NaCoCr2O8 (C2/m) by r2SCAN meta-GGA -> calculated E_gap 1.26 eV
PbCuScS3 (Cmcm) by an optimally tuned hybrid (PBE-based, with a spin-orbit correction) -> calculated direct–fundamental bandgap difference (optimally tuned hybrid functional) 0.50 eV
C (Fd-3m) by PET-OMAD-S (machine-learned potential) -> bulk modulus 424 GPa [experimental value: bulk modulus = 442 GPa (diamond, ultrasonic measurement)]
Pd5GaI2 (I4/mmm) by linear response in PBEsol -> electron-phonon mass enhancement parameter λ 0.22
Nb9Pd (R-3m) by rev-vdW-DF2 -> E_f -0.04 eV atom⁻¹
RbS (P-62m) by r2SCAN+rVV10 -> bulk modulus 20 GPa
hcp Re (P63/mmc), pressure: 8 GPa by DFT (PBEsol) -> calculated E_gap 0.00 eV [experimental value: Re (P63/mmc) at ambient pressure: band gap = 0 eV (a metal, no gap)]
Al2PAs (P-4m2) by DFT (PBE) -> E_f -0.55 eV atom⁻¹
cubic perovskite KMgH3 by DFT (PBEsol) -> polycrystalline shear modulus in the Voigt-Reuss-Hill approximation 33.76 GPa, aggregate Young's modulus Y (VRH) 77.71 GPa, elastic stiffness constant C11 73.18 GPa, elastic stiffness constant C12 19.07 GPa, elastic stiffness constant C44 39.15 GPa
Cd3STe2 (I-4m2) by HSE06@PBE -> calculated E_gap 1.31 eV
Li2Fe11Pd3N4 (Pmmm) by r2SCAN meta-GGA -> mean atomic volume 11.2 A^3/atom
vacancy-ordered double perovskite Cs2ZrBr6 by r2SCAN+rVV10 -> magnetic moment 0.00 μB/atom
rutile PbO2 by DFT (PBE) -> calculated E_gap 0.00 eV [experimental value: optical gap = 1.7 eV (β)]
Co2(PO4)F (P-1) by r2SCAN+U -> magnetic moment 0.00 μB/atom
VMoN2 (Imm2) by RPBE -> mean atomic volume 9.6 A^3/atom
MgCdTe2 (P3m1) by DFT (PBEsol) -> elastic stiffness constant C33 62.84 GPa, elastic stiffness constant C44 10.49 GPa, Poisson's ratio (Hill) 0.357, longitudinal acoustic velocity (polycrystalline average) 3.386 km s⁻¹, transverse acoustic velocity v_T in polycrystalline form 1.599 km s⁻¹, Θ_D (elastic) 165.6 K